Compound	Symmetry	Method	Result	observed
CsIrTe2	R3m	HSE06	calculated minimum direct band gap 1.79 eV; calculated energy gap including spin-orbit interaction 1.40 eV; calculated direct band gap with SOC 1.58 eV	-
Br$_{8}$Co$_{3}$Tl$_{2}$	C2/m	HSE06	calculated minimum direct band gap 3.19 eV; calculated energy gap including spin-orbit interaction 3.03 eV	-
BiHgMg$_{2}$Na$_{7}$O$_{12}$Te	C2	HSE06	calculated minimum direct band gap 2.74 eV	-
BeMo$_{3}$O$_{7}$	P6$_{3}$	r2SCANh	calculated minimum direct band gap 1.79 eV; ρ 6.11 g/cm3	-
C$_{28}$H$_{18}$Cl$_{6}$	P$\bar{1}$	HSE06	calculated minimum direct band gap 4.57 eV; calculated energy gap including spin-orbit interaction 4.55 eV	-
Ca$_{2}$O$_{7}$V$_{2}$	P$\bar{1}$	HSE06	calculated minimum direct band gap 4.71 eV; ρ 3.34 g/cm3; energy relative to competing phases -38 meV atom⁻¹	band gap = 2.67 eV (powder, UV-visible absorption edge)
Cr$_{4}$Se$_{8}$Si	F$\bar{4}$3m	r2SCAN+U	calculated minimum direct band gap 0.60 eV	-
Cl$_{6}$CsIMn	C2	HSE06	calculated minimum direct band gap 1.39 eV; calculated energy gap including spin-orbit interaction 1.30 eV	-